With r2SCAN, we obtain for Bi<sub>2</sub>Cu<sub>2</sub>O<sub>2</sub>SeS [P4mm] (remark: without LO-TO splitting) a top zone-centre optical mode of 430 cm^-1.
Calculations on ZnS [R3m] (+4.5% biaxial strain in (0001), no Poisson relaxation) with Stillinger-Weber (force field) (remark: without LO-TO splitting) yield a top zone-centre optical mode of 435 cm^-1. When unstrained ZnS (F-43m) is measured, the highest zone-centre phonon is 277 cm⁻¹ (Raman scattering at room temperature).
With MACE-MPA-0 (machine-learned potential), we obtain for LiAs3O8 [C2/m] (remark: without LO-TO splitting) a top zone-centre optical mode of 917 cm^-1.
Calculations on La<sub>3</sub>Ga<sub>2</sub> [I4/mmm] with PBEsol (remark: without LO-TO splitting) yield a top zone-centre optical mode of 132 cm^-1.
Calculations on Ba(NH<sub>3</sub>)<sub>2</sub>Br<sub>2</sub> [R-3m] with r2SCAN+rVV10 (remark: without LO-TO splitting) yield a top zone-centre optical mode of 3486 cm^-1.
Calculations on HfTi<sub>2</sub>SiC<sub>4</sub> [P3m1] with PBEsol (remark: without LO-TO splitting) yield a top zone-centre optical mode of 803 cm^-1.
Calculations on Ca<sub>3</sub>Zn<sub>5</sub>S<sub>5</sub>Se<sub>3</sub> [P3m1] with PET-OMat-S+D3(BJ) (machine-learned potential) (remark: without LO-TO splitting) yield a top zone-centre optical mode of 373 cm^-1.
Calculations on Bi2Te [P-3m1] with r2SCAN+rVV10 (remark: without LO-TO splitting) yield a top zone-centre optical mode of 137 cm^-1.
With r2SCAN, we obtain for ordered YSc<sub>0.5</sub>Al<sub>0.5</sub>N<sub>2</sub> [Pmmm] (remark: without LO-TO splitting) a top zone-centre optical mode of 676 cm^-1.
With PBEsol, we obtain for Sn<sub>3</sub>O<sub>4</sub> [Pbam] (remark: without LO-TO splitting) a top zone-centre optical mode of 590 cm^-1. As measured, Sn3O4 (monoclinic, P21/c) has a highest zone-centre phonon of 700 cm⁻¹ (film, 295 K, Raman).
With r2SCAN+rVV10, we obtain for CuHg<sub>2</sub>GaTe<sub>4</sub> [I-42m] (remark: without LO-TO splitting) a top zone-centre optical mode of 194 cm^-1.
With SevenNet-l3i5 (machine-learned potential), we obtain for Ba<sub>5</sub>SrTe<sub>2</sub>Se<sub>4</sub> [C2/m] (remark: without LO-TO splitting) a top zone-centre optical mode of 133 cm^-1.
With HISS, we obtain for KICl [Cm] (remark: without LO-TO splitting) a top zone-centre optical mode of 314 cm^-1.
Calculations on C<sub>48</sub>H<sub>20</sub>Cl<sub>4</sub> [P-1] (at 2 gigapascals) with PET-MAD-S 1.6+D3(BJ) (machine-learned potential) (remark: without LO-TO splitting) yield a top zone-centre optical mode of 3286 cm^-1.
Calculations on Y(ClO<sub>4</sub>)<sub>3</sub> [P6<sub>3</sub>/m] with r2SCAN (remark: without LO-TO splitting) yield a top zone-centre optical mode of 1281 cm^-1.
With BEEF-vdW, we obtain for TiNbMoPt [F-43m] (using the TiNbMoCo cell parameters) (remark: without LO-TO splitting) a top zone-centre optical mode of 254 cm^-1.
With PBEsol, we obtain for Mg<sub>2</sub>ScPd<sub>3</sub> [P4/mmm] (+3% [110] uniaxial strain, lateral dimensions fixed) (remark: without LO-TO splitting) a top zone-centre optical mode of 294 cm^-1.
With r2SCAN+rVV10, we obtain for Bi<sub>2</sub>MnS<sub>4</sub> [Fd-3m] (remark: without LO-TO splitting) a top zone-centre optical mode of 308 cm^-1.
With r2SCAN, we obtain for Cr<sub>2</sub>AlC [R-3m] (remark: without LO-TO splitting) a top zone-centre optical mode of 704 cm^-1.
With rVV10, we obtain for TaSnS3Te [P3m1] (remark: without LO-TO splitting) a top zone-centre optical mode of 365 cm^-1.
Calculations on pyrochlore Er<sub>2</sub>Mn<sub>2</sub>O<sub>7</sub> with r2SCAN+U (remark: without LO-TO splitting) yield a top zone-centre optical mode of 718 cm^-1. As measured, Er2Mn2O7 (Fd-3m) has a highest zone-centre phonon of 596 cm⁻¹ (powder, Raman).
With r2SCAN, we obtain for Er<sub>2</sub>CdS<sub>4</sub> spinel (remark: without LO-TO splitting) a top zone-centre optical mode of 343 cm^-1.
With PBEsol, we obtain for V<sub>2</sub>W<sub>3</sub>C<sub>2</sub>N<sub>3</sub> [P-6m2] (remark: without LO-TO splitting) a top zone-centre optical mode of 716 cm^-1.
Calculations on NaPrO2 [I41/amd] with r2SCAN (remark: without LO-TO splitting) yield a top zone-centre optical mode of 386 cm^-1.
Calculations on BaAg2GeSe2S2 [C2] with r2SCAN+rVV10 (remark: has imaginary modes; without LO-TO splitting) yield a top zone-centre optical mode of 383 cm^-1.
With PBEsol, we obtain for Ba<sub>6</sub>S<sub>5</sub> [C2/m] (remark: without LO-TO splitting) a top zone-centre optical mode of 210 cm^-1.
Calculations on Al<sub>2</sub>V<sub>2</sub>O<sub>7</sub> [C2/c] with r2SCAN+U (remark: without LO-TO splitting) yield a top zone-centre optical mode of 934 cm^-1.
With r2SCAN, we obtain for Sr<sub>2</sub>BN<sub>2</sub>F [Pnma] (remark: without LO-TO splitting) a top zone-centre optical mode of 1786 cm^-1.
With r2SCAN, we obtain for Ra<sub>4</sub>SrO<sub>5</sub> [I4/m] (remark: without LO-TO splitting) a top zone-centre optical mode of 297 cm^-1.
Calculations on Ca<sub>4</sub>Cu [Pm-3m] with MACE-MPA-0 (machine-learned potential) (remark: without LO-TO splitting) yield a top zone-centre optical mode of 198 cm^-1.
With r2SCAN+rVV10, we obtain for CsAuS [Cmcm] (remark: without LO-TO splitting) a top zone-centre optical mode of 325 cm^-1.
Calculations on CoNiB [Aem2] with PET-OMat-S (machine-learned potential) (remark: without LO-TO splitting) yield a top zone-centre optical mode of 532 cm^-1.